| Formula | Symmetry | System | Method | Remark | Result | experiment |
|---|---|---|---|---|---|---|
| LaSiP3 | P21/c | at 600 K | DFT (r2SCAN) | - | lattice thermal conductivity along the a axis within a single 100 nm grain 1.8 W/m-K; intragrain lattice thermal conductivity along b for a grain size of 100 nm 1.1 W/m-K; grain-interior phonon thermal conductivity parallel to c at 100 nm grain size 1.6 W/m-K | - |
| monoclinic IrSnP | P21/c, monoclinic | - | DFT (r2SCAN) | - | minimum Ir–P interatomic distance 2.30 angstrom; minimum Sn–P interatomic distance 2.66 angstrom | - |
| trigonal V3W2Cr4 | P-3m1, trigonal | - | DFT (r2SCAN) | - | shortest Cr–Cr distance 2.49 angstrom; minimum V–Cr interatomic distance 2.52 angstrom; minimum W–Cr interatomic distance 2.55 angstrom | - |
| tetragonal Li2ScHfPd2In2 | P-4m2, tetragonal | - | DFT (r2SCAN) | - | minimum Hf–Pd interatomic distance 2.79 angstrom; minimum Pd–In interatomic distance 2.79 angstrom; minimum Li–In interatomic distance 2.81 angstrom; minimum Li–Sc interatomic distance 2.81 angstrom | - |
| monoclinic MgMnV2O6 | C2/c, monoclinic | - | r2SCAN+U shifted to the HSE06 gap | - | computed offset of the absorption onset above the band gap 0.10 eV; direct absorption edge (α = 10 μm⁻¹) 2.49 eV; coefficient of direct absorption for 589 nm light 0.00 per μm; ideal solar cell efficiency η (thickness L = 0.5 μm, direct absorption) 15.2 % | - |
| orthorhombic InGaSSe | Pmn21, orthorhombic | - | DFT (r2SCAN) | doubtful: it relaxed to a cell whose proportions differ from the given one's by over 8%; without LO-TO splitting | highest Γ-point phonon frequency 359 cm⁻¹ | - |
| tetragonal Tl2HgSnTe4 | I-42m, tetragonal | - | AMSET without the carriers' screening of phonons (r2SCAN's bands fitted to HSE06's, with spin-orbit coupling) | - | μ_e (AMSET, 900 K) 48 cm²/Vs; maximum n-type power factor at 900 K (AMSET) 15.5 μW/(cm K²); Seebeck coefficient calculated with AMSET at 900 K and an electron concentration of 10¹⁹ cm⁻³ -303 μV K⁻¹; peak n-type ZT at 900 K with an assumed lattice thermal conductivity 0.85; electron mobility μ_e at 900 K along the second-highest-mobility axis (AMSET) 40 cm²/Vs; Fröhlich scattering rate for electrons in the pristine material at 900 K 157.9 per ps | - |
| monoclinic Pd2SnO6 | C2/m, monoclinic | 300 K | r2SCAN+rVV10 | - | lattice thermal conductivity 49 W/m-K; κ_L (isotopically pure) 53 W/m-K; lattice thermal conductivity at a crystallite size of 100 nm 25 W/m-K; lattice component of thermal diffusivity 19 mm²/s; constant-volume heat capacity 2.53 MJ/(m³ K); heat-capacity-weighted mean anharmonic linewidth relative to frequency (%) 0.51 | - |
| AgP15 | P-1 | (1-10) surface, ending in AgP3 over 2 P | r2SCAN+rVV10 | - | perpendicular relaxation of the outermost phosphorus atoms away from the slab's central plane 0.08 angstrom; perpendicular relaxation of the outermost silver atoms away from the slab's central plane -0.59 angstrom | - |
| RhZn | Pm-3m | neutral Rh vacancy, Rh-rich | DFT (r2SCAN) | - | ΔE_f without atomic relaxation 1.25 eV; Δμ_tot 0.0 μB | - |
| monoclinic Cu2Ga2Te3S | C2, monoclinic | (101) slab | r2SCAN+rVV10 | - | surface formation energy 0.53 J/m² | - |
| Hf2S | P63/mmc | - | DFT (PBEsol) | - | cell volume per atom 18.9 Å³ per atom | - |
| orthorhombic CaMg2CrN4 | Pmn21, orthorhombic | conduction electrons | HSE06 with spin–orbit coupling | - | thermopower S with 1e+18 carriers/cm³ at 600 K -784 μV K⁻¹; thermopower S with 1e+19 carriers/cm³ at 600 K -585 μV K⁻¹; thermopower S with 1e+20 carriers/cm³ at 600 K -387 μV K⁻¹; thermopower S with 1e+21 carriers/cm³ at 600 K -192 μV K⁻¹ | - |
| delafossite LaCuO2 | R-3m | Cu vacancy | r2SCAN with HSE06 band edges | further charges may be stable | no-phonon line energy for electron trapping by the defect in charge state 0 3.16 eV; reorganisation energy λ for electron capture by a centre of charge 0 0.55 eV; average phonon energy for electron capture in charge state 0 57 meV; Huang–Rhys factor (lower bound) for electron capture in the 0 charge state 9.6; classical barrier height E_b for radiationless electron capture at defect charge 0 3.09 eV; emission peak energy for radiative electron capture in charge state 0 2.61 eV | - |
| rhombohedral BAl6P6As | R3m, rhombohedral | - | hybrid DFT (HSE06) | - | computed direct band gap 1.423 eV | - |
| La2Cu5Si3 | Ibam | - | DFT (r2SCAN) | - | zz component of the La electric-field-gradient tensor in its principal axis system 5.09 ×10²¹ V/m²; lanthanum electric field gradient (EFG) asymmetry parameter 0.24; magnitude of the La quadrupole coupling constant 25.4 MHz; highest pure quadrupole resonance frequency of lanthanum 5.40 MHz | - |
| Ca2Ir2Ge2C | C2/m | - | DFT (r2SCAN) | - | zz component of the Ca electric-field-gradient tensor in its principal axis system 0.97 ×10²¹ V/m²; calcium electric field gradient (EFG) asymmetry parameter 0.24; magnitude of the Ca quadrupole coupling constant 0.957 MHz; highest pure quadrupole resonance frequency of calcium 0.204 MHz; zz component of the Ge electric-field-gradient tensor in its principal axis system 9.94 ×10²¹ V/m²; germanium electric field gradient (EFG) asymmetry parameter 0.01 | - |
| monoclinic PrCoC2 | Cc, monoclinic | - | DFT (PBEsol) | - | lattice parameter along the a axis 5.235 angstrom; b lattice parameter 5.228 angstrom; unit cell dimension c 7.294 angstrom; D_calc 7.584 g/cc; average nearest-neighbor distance 1.827 angstrom; ∠(a, c) of the conventional cell 100.9 ° | a = 5.357 Å (neutron diffraction, on the paper's own axes) |
| BaAl2Se2S2 | Cccm | - | r2SCAN+rVV10 | - | m_e* (DOS) 0.77 m_e; effective density of states in the conduction band at 300 K 1.7e+19 cm⁻³; energy separation between the two lowest conduction bands 0.26 eV; m_h* 0.93 m_e; effective hole mass for density of states calculations 2.0 m_e; VB effective density of states at 300 K 7e+19 cm⁻³ | - |
| hexagonal Dy3CuGeS7 | P63, hexagonal | - | DFT (r2SCAN) | - | K_0 68 GPa | - |
| orthorhombic Sr2Cu5Ga4 | Fmmm, orthorhombic | - | DFT (r2SCAN) | - | volume-normalized absorption cross section of a small nanosphere in water (400–700 nm) 20 μm²/μm³; volume-normalized absorption cross section of a small nanosphere in water (700–1350 nm) 4.8 μm²/μm³ | - |
| orthorhombic TlCdBrCl2 | Cmcm, orthorhombic | - | r2SCAN+rVV10 | - | energy above the hull (EAH) 84 meV/atom; atomisation energy per atom 2.74 eV/atom; D_calc 5.32 g/cc; ΔE_f with SOC -1.141 eV/atom | - |
| tetragonal Rb2BaOs2O7 | I4/mmm, tetragonal | - | DFT (r2SCAN) | - | m_e* (∥ ab) 0.60 m_e | - |
| rhombohedral Mn(OH)F | R3m, rhombohedral | - | r2SCAN+U+rVV10 shifted to the HSE06 gap | - | n_∞ 1.57; ion-clamped dielectric constant 2.46; n(589 nm) 1.58; long-wavelength birefringence 0.024; birefringence at a wavelength of 589 nm 0.029; reciprocal dispersive power 51 | - |
| cubic TiNbTc2 | Fm-3m, cubic | - | DFT (r2SCAN) | - | modulus of rigidity 101 GPa; E 265 GPa | - |
| tetragonal ZrPdCuSi2 | I-4m2, tetragonal | dilute solid solution of gold | DFT (r2SCAN) | it replaces Pd | solution energy at the solubility limit 0.17 eV; relaxation volume ΔV_rel 3.0 Å³ per solute atom | - |
| orthorhombic CsTlTaSI5 | Imm2, orthorhombic | - | r2SCAN+rVV10+SOC | - | heat of formation -1.13 eV/atom | - |
| triclinic Cs6Fe3Br14 | P1, triclinic | - | hybrid DFT (HSE06) | - | largest sphere-integrated Fe moment magnitude 4.10 μB; largest sphere-integrated Br moment magnitude 0.14 μB | - |
| orthorhombic ZrRhIn | Pnma, orthorhombic | - | DFT (r2SCAN) | - | colour parameter L* 78; redness (a*) 0.00; CIE b* 2; CIELAB chroma C* 2 | - |
| rhombohedral LaZnPO | R-3m, rhombohedral | 300 K | DFT (r2SCAN) | - | lattice thermal conductivity 9.0 W/m-K; κ_L (isotopically pure) 9.2 W/m-K; lattice thermal conductivity at a crystallite size of 100 nm 4.8 W/m-K; lattice component of thermal diffusivity 4.5 mm²/s; constant-volume heat capacity 2.01 MJ/(m³ K); heat-capacity-weighted mean anharmonic linewidth relative to frequency (%) 2.3 | - |
| trigonal In2B4P3Sb3 | P3m1, trigonal | - | PET-OMAD-S (machine-learned potential) | - | G_H 49.03 GPa; Young's modulus E in the Hill approximation 123.8 GPa; elastic constant C11 148.1 GPa; elastic constant C12 51.69 GPa; elastic constant C13 45.31 GPa; elastic constant C33 206.3 GPa | - |
| orthorhombic Fr2Ni3Se4 | Fmmm, orthorhombic | - | r2SCAN+rVV10 | - | zz component of the Fr electric-field-gradient tensor in its principal axis system -13.0 ×10²¹ V/m²; francium electric field gradient (EFG) asymmetry parameter 0.54; zz component of the Se electric-field-gradient tensor in its principal axis system -2.49 ×10²¹ V/m²; selenium electric field gradient (EFG) asymmetry parameter 0.28 | - |